First-principles data

VMo3Rh6 [P21/m] / r²SCAN / V$_{zz}$ at the V nucleus: 0.83 ×10²¹ V/m² / electric field gradient asymmetry η at the vanadium nucleus: 0.71 / V NQCC (absolute value): 1.05 MHz / highest-frequency V NQR line: 0.212 MHz
Ba$_4$Bi$_3$MgO$_{12}$ [Im$\bar{3}$m] / r²SCAN / V$_{zz}$ at the Ba nucleus: -4.50 ×10²¹ V/m² / electric field gradient asymmetry η at the barium nucleus: 0.00 / Ba NQCC (absolute value): 25.7 MHz / highest-frequency Ba NQR line: 12.8 MHz / V$_{zz}$ at the Bi nucleus: -28.8 ×10²¹ V/m² / electric field gradient asymmetry η at the bismuth nucleus: 0.00
Sr$_2$(CN$_2$)Br$_2$ [C2/m] / r²SCAN / V$_{zz}$ at the N nucleus: 1.39 ×10²¹ V/m² / electric field gradient asymmetry η at the nitrogen nucleus: 0.20 / N NQCC (absolute value): 0.686 MHz / highest-frequency N NQR line: 0.548 MHz / V$_{zz}$ at the Br nucleus: 1.88 ×10²¹ V/m² / electric field gradient asymmetry η at the bromine nucleus: 0.63
La2Ru2Al [Immm] / r²SCAN / V$_{zz}$ at the La nucleus: -8.10 ×10²¹ V/m² / electric field gradient asymmetry η at the lanthanum nucleus: 0.35 / La NQCC (absolute value): 40.4 MHz / highest-frequency La NQR line: 8.54 MHz / V$_{zz}$ at the Ru nucleus: -12.9 ×10²¹ V/m² / electric field gradient asymmetry η at the ruthenium nucleus: 0.55
La$_4$BBr$_5$ [C2/m] / r2SCAN+rVV10 / V$_{zz}$ at the B nucleus: -0.09 ×10²¹ V/m² / electric field gradient asymmetry η at the boron nucleus: 0.28 / B NQCC (absolute value): 0.088 MHz / highest-frequency B NQR line: 0.045 MHz
Mg$_2$Ni$_5$Si$_4$ [Fmmm] / r²SCAN / V$_{zz}$ at the Mg nucleus: 0.67 ×10²¹ V/m² / electric field gradient asymmetry η at the magnesium nucleus: 0.19 / Mg NQCC (absolute value): 3.20 MHz / highest-frequency Mg NQR line: 0.953 MHz / V$_{zz}$ at the Si nucleus: -6.30 ×10²¹ V/m² / electric field gradient asymmetry η at the silicon nucleus: 0.35
Sc2Pt4InSi [Amm2] / r²SCAN / V$_{zz}$ at the In nucleus: 11.3 ×10²¹ V/m² / electric field gradient asymmetry η at the indium nucleus: 0.60 / In NQCC (absolute value): 211 MHz / highest-frequency In NQR line: 34.2 MHz / V$_{zz}$ at the Si nucleus: -1.88 ×10²¹ V/m² / electric field gradient asymmetry η at the silicon nucleus: 0.93
Ca$_2$GaRhO$_5$ [Cmc2$_1$] / r²SCAN / V$_{zz}$ at the Ga nucleus: -6.05 ×10²¹ V/m² / electric field gradient asymmetry η at the gallium nucleus: 0.83 / Ga NQCC (absolute value): 25.0 MHz / highest-frequency Ga NQR line: 13.8 MHz / V$_{zz}$ at the Rh nucleus: -2.36 ×10²¹ V/m² / electric field gradient asymmetry η at the rhodium nucleus: 0.17
Ag3CrO4Cl [P4/nmm] / r²SCAN / V$_{zz}$ at the Cr nucleus: -1.80 ×10²¹ V/m² / electric field gradient asymmetry η at the chromium nucleus: 0.00 / Cr NQCC (absolute value): 6.51 MHz / highest-frequency Cr NQR line: 3.26 MHz / V$_{zz}$ at the Cl nucleus: 0.36 ×10²¹ V/m² / electric field gradient asymmetry η at the chlorine nucleus: 0.00
CoPO$_4$ [Pna2$_1$] / r2SCAN+U / V$_{zz}$ at the Co nucleus: 16.2 ×10²¹ V/m² / electric field gradient asymmetry η at the cobalt nucleus: 0.90 / Co NQCC (absolute value): 165 MHz / highest-frequency Co NQR line: 32.2 MHz / V$_{zz}$ at the P nucleus: -0.26 ×10²¹ V/m² / electric field gradient asymmetry η at the phosphorus nucleus: 0.15
BaNi$_5$As$_2$ [Immm] / r²SCAN / V$_{zz}$ at the Ba nucleus: -6.40 ×10²¹ V/m² / electric field gradient asymmetry η at the barium nucleus: 0.36 / Ba NQCC (absolute value): 36.5 MHz / highest-frequency Ba NQR line: 18.6 MHz / V$_{zz}$ at the As nucleus: -6.72 ×10²¹ V/m² / electric field gradient asymmetry η at the arsenic nucleus: 0.61
hcp Ti / r²SCAN / V$_{zz}$ at the Ti nucleus: 2.03 ×10²¹ V/m² / electric field gradient asymmetry η at the titanium nucleus: 0.00 / Ti NQCC (absolute value): 12.2 MHz / highest-frequency Ti NQR line: 2.60 MHz; vs observed: quadrupole coupling = 9.25 MHz (for Ti, for ⁴⁹Ti, at room temperature, by nuclear magnetic resonance, on a powder)